Calculated properties

formula	experiment	functional	spin moment per Co atom [μ_B]	spin moment per Pt atom [μ_B]
L12-ordered CoPt₃	ordered moment 1.64 μB (Cu3Au type, for Co, atomically ordered), ordered moment 0.26 μB (for Pt, polarized neutron diffraction)	OFR2	2.13	0.24